DFT results

Crystal  Space group  Case  Functional  Remark  Result  observed
zinc-blende GaN  F-43m  -  DFT-PBEsol  -  hole eff. mass (directional harmonic avg.) 0.353 m₀  GaN (wurtzite, P63mc): hole mass = 0.8 m_e
zinc blende indium phosphide  -  -1% biaxial strain in the (111) plane  DFT (LDA)  -  hole eff. mass (directional harmonic avg.) 0.109 m₀; ΔE vs. the undeformed cell 2.312 meV per atom; average of the two in-plane principal stresses (tension taken as positive) -1.507 GPa  unstrained InP (F-43m): hole mass = 0.4 m_e (298 K)
cubic HfNiGe  F-43m  -3.6% biaxial strain in the (001) plane  DFT-PBE  -  hole eff. mass (directional harmonic avg.) 0.487 m₀; ΔE vs. the undeformed cell 39.73 meV per atom; average of the two in-plane principal stresses (tension taken as positive) -11.22 GPa  -
alpha-Si3N4  P31c  +0.5% biaxial strain in the (0001) plane  DFT-PBEsol  doubtful  hole eff. mass (directional harmonic avg.) 1.338 m₀  -
rock salt strontium selenide  Fm-3m  -0.75% uniaxial strain along [001]  optB86b-vdW  -  hole eff. mass (directional harmonic avg.) 0.418 m₀; ΔE vs. the undeformed cell 0.616 meV per atom; uniaxial stress (+ tensile, − compressive) -0.823 GPa  -
tetragonal TiSiC2  P-4m2  -1% biaxial strain in the (110) plane  rSCAN  -  hole eff. mass (directional harmonic avg.) 1.230 m₀; ΔE vs. the undeformed cell 1.654 meV per atom; average of the two in-plane principal stresses (tension taken as positive) -2.186 GPa  -
wurtzite boron nitride  -  -  DFT-PBEsol  -  hole eff. mass (directional harmonic avg.) 0.692 m₀  -
cubic boron arsenide  -  -2.4% biaxial strain in the (111) plane  DFT-PBE  -  hole eff. mass (directional harmonic avg.) 0.244 m₀; ΔE vs. the undeformed cell 18.44 meV per atom; average of the two in-plane principal stresses (tension taken as positive) -9.217 GPa  -
CdHgZnTe3  Imm2  +3% biaxial strain in the (001) plane, other dimensions held  GLLB-SC  -  hole eff. mass (directional harmonic avg.) 0.084 m₀  -
chalcopyrite-type LiPN2  -  -1% uniaxial strain along [100]  AM05  doubtful  hole eff. mass (directional harmonic avg.) 1.264 m₀  -
tetragonal InAl2BN4  P-42m  -  LDA+SOC  -  hole eff. mass (directional harmonic avg.) 0.541 m₀  -
trigonal LaLuSc2O6  P-3m1  -  LAK  -  hole eff. mass (directional harmonic avg.) 2.053 m₀  -
rhombohedral NaInSe2  R-3m  -  PW91  -  hole eff. mass (directional harmonic avg.) 0.597 m₀  -
HgZnS2  P3m1  at 3 GPa  DFT (LDA)  -  hole eff. mass (directional harmonic avg.) 0.175 m₀  -
orthorhombic ordered Ge0.25Si0.75O2  Pmmm  at 15 GPa  GLLB-SC  -  hole eff. mass (directional harmonic avg.) 1.401 m₀  -
wurtzite zinc sulfide  P63mc  -1% biaxial strain in the (11-20) plane  DFT-r2SCAN  -  hole eff. mass (directional harmonic avg.) 0.453 m₀  unstrained ZnS (P63mc): hole mass = 0.49 m_e (in the basal plane, top)
trigonal BeZnS2  P3m1  +1% uniaxial strain along [0001]  DFT-PBEsol  -  hole eff. mass (directional harmonic avg.) 0.539 m₀; ΔE vs. the undeformed cell 0.807 meV per atom; uniaxial stress (+ tensile, − compressive) 1.687 GPa  -
orthorhombic LiAgH2O2  Pma2  -  DFT-PBEsol  doubtful  hole eff. mass (directional harmonic avg.) 1.399 m₀  -
monoclinic Ga2AlAs2Sb  Cm  -  DFT-PBEsol  -  hole eff. mass (directional harmonic avg.) 0.067 m₀  -
rock-salt CaO  Fm-3m  at 8 GPa  DFT-r2SCAN  -  hole eff. mass (directional harmonic avg.) 0.863 m₀  -
rhombohedral ordered Mg0.5Zn0.5Se  R3m  -  DFT (LDA)  -  hole eff. mass (directional harmonic avg.) 0.317 m₀  -
monoclinic GeSn2S3Se3  Cm  -  r2SCAN+rVV10  doubtful  hole eff. mass (directional harmonic avg.) 0.879 m₀  -
cubic aluminum arsenide  -  -3% uniaxial strain along [111], other dimensions held  DFT-PBEsol  -  hole eff. mass (directional harmonic avg.) 0.244 m₀; ΔE vs. the undeformed cell 9.452 meV per atom; uniaxial stress (+ tensile, − compressive) -4.396 GPa  -
tetragonal TiSi3C4  P-4m2  -1% biaxial strain in the (001) plane  GFN1-xTB (tight binding)  -  hole eff. mass (directional harmonic avg.) 1.159 m₀; ΔE vs. the undeformed cell 2.166 meV per atom; average of the two in-plane principal stresses (tension taken as positive) -3.087 GPa  -
rhombohedral ordered In1.5Ga0.5O3  R3  -1% biaxial strain in the (0001) plane  DFT-r2SCAN  doubtful  hole eff. mass (directional harmonic avg.) 1.597 m₀  -
orthorhombic barium titanate  -  +1.5% biaxial strain in the (010) plane, other dimensions held  GLLB-SC  doubtful  hole eff. mass (directional harmonic avg.) 1.372 m₀  -
trigonal BeCdZnTe3  P3m1  -  DFT-PBEsol  -  hole eff. mass (directional harmonic avg.) 0.251 m₀; polycrystalline shear modulus in the Voigt-Reuss-Hill approximation 21.93 GPa; E_Hill 57.20 GPa; elastic stiffness coefficient c11 78.08 GPa; elastic stiffness coefficient c12 31.62 GPa  -
triclinic BaPb2As2O8  P1  -2% biaxial strain in the (010) plane  DFT-PBEsol  -  hole eff. mass (directional harmonic avg.) 1.638 m₀; ΔE vs. the undeformed cell 4.542 meV per atom; average of the two in-plane principal stresses (tension taken as positive) -2.285 GPa  -
MnNiF4  Cmmm  -  DFT-r2SCAN  doubtful  hole eff. mass (directional harmonic avg.) 3.556 m₀  -
periclase (magnesium oxide)  -  -  PBE+D4  -  hole eff. mass (directional harmonic avg.) 0.855 m₀  -
rock-salt BaTe  Fm-3m  -  mBJ  -  hole eff. mass (directional harmonic avg.) 0.478 m₀  -
orthorhombic zinc silicon nitride  -  +0.5% biaxial strain in the (001) plane  PBEsol+D3  -  hole eff. mass (directional harmonic avg.) 1.152 m₀; ΔE vs. the undeformed cell 0.754 meV per atom; average of the two in-plane principal stresses (tension taken as positive) 2.305 GPa  -